Calculated properties

Be2C (space group Fm-3m) | optB86b-vdW | E_form -0.30 eV/atom; vs experiment: formation enthalpy = -117.15 kJ/mol (298.15 K)
Ca6Ge2O (space group P21/c) | r2SCAN meta-GGA | electron effective mass at 5° from c* 0.45 m0 | effective mass m_n* for electrons 5° away from the a axis 0.69 m0 | conduction-band effective mass along b 0.76 m0
Sr3Ge2As4 (space group C2/c) | r2SCAN+rVV10 | m*_DOS (electrons) 1.5 m0 | conduction-band effective DOS at 300 K 4.7e+19 per cm³ | energy difference between the first and second conduction bands 0.21 eV | valence-band hole effective mass 0.43 m0 | hole density-of-states effective mass 0.59 m0 | effective density of states for holes at T = 300 K 1.1e+19 per cm³
NaBeAs (space group P63/mmc) | r2SCAN meta-GGA (remark: doubtful: two programs disagree under PBEsol) | isotropic average of the lattice thermal conductivity tensor at 300 K 12.23 W m-1 K-1 | in-plane (⊥ c) lattice thermal conductivity at 300 K 16.77 W m-1 K-1 | lattice thermal conductivity parallel to c (300 K) 3.145 W m-1 K-1 | average lattice thermal conductivity of the isotopically pure crystal at 300 K 12.23 W m-1 K-1
SrCuPu2N4 (space group Cmcm) | r2SCAN meta-GGA | ρλ along the worst axis 57.1 ×10⁻¹⁶ Ω m² | spin polarization P of the electric current 100 %
PrCrSe3 (space group Pnma), (101) surface plane | r2SCAN+rVV10 (remark: 4f levels left out) | surface IP 5.47 eV
La4FeSb2Se10 (space group Pbcm) | B3LYP | average volume per atom 27.4 A^3/atom; vs experiment: volume = 25.19 Å³/atom (293 K, diffraction)
LaHfN2 (space group R-3m) | r2SCAN meta-GGA | rms Fermi velocity 7.57 10⁵ m/s | plasma frequency along the a axis 5.62 eV | ħω_p,b 5.62 eV | ω_p,c 4.56 eV
hexagonal LaCl3 (space group P63/m), valence-band holes | r2SCAN with spin–orbit coupling | S at carrier concentration 1e+18 cm⁻³ and T = 900 K 831 uV/K | S at carrier concentration 1e+19 cm⁻³ and T = 900 K 633 uV/K | S at carrier concentration 1e+20 cm⁻³ and T = 900 K 435 uV/K | S at carrier concentration 1e+21 cm⁻³ and T = 900 K 239 uV/K
MgC2S2O6F6 (space group R-3) | r2SCAN and r2SCAN+rVV10 | total (electronic + ionic) dielectric constant 3.3
Cd3Hg2SeTe4 (space group I-4m2) | Stillinger-Weber (force field) | average volume per atom 32.7 A^3/atom
MgSiAsP (space group Cc), vacancy on the magnesium sublattice | r2SCAN with HSE06 band edges (remark: further charges may be stable) | zero-phonon line (ZPL) for hole capture at q = -2 0.99 eV | reorganization energy for hole capture by the q = -2 defect 0.16 eV | average vibrational quantum for hole capture by a center of charge -2 30 meV | lower limit on the Huang–Rhys factor for hole capture by a center of charge -2 5.2 | classical NMP hole-capture barrier (initial charge state -2) 1.12 eV | emission peak energy for radiative hole capture in charge state -2 0.84 eV
BiAsTe3 (space group P21/m), electrons | HSE06 with spin–orbit coupling | S at carrier concentration 1e+18 cm⁻³ and T = 300 K -513 uV/K | S at carrier concentration 1e+19 cm⁻³ and T = 300 K -316 uV/K | S at carrier concentration 1e+20 cm⁻³ and T = 300 K -130 uV/K | S at carrier concentration 1e+21 cm⁻³ and T = 300 K -24 uV/K
BSi2As (space group I-42d), under 4.5 GPa | DFT-LDA | frequency of the lowest Γ-point optical mode (negative values denote imaginary frequencies) 143.2 cm⁻¹
PtCoO2(0001)/Mg2Sn(111) interface | r2SCAN+rVV10 with HSE06 band edges (remark: this method failed a lab check: a barrier's change between two metals on one substrate) | Schottky barrier to the conduction band 0.04 eV | Schottky barrier to the valence band 0.00 eV
RuSe2 (space group Pa-3) | HSE06 hybrid DFT | calculated direct band gap 1.65 eV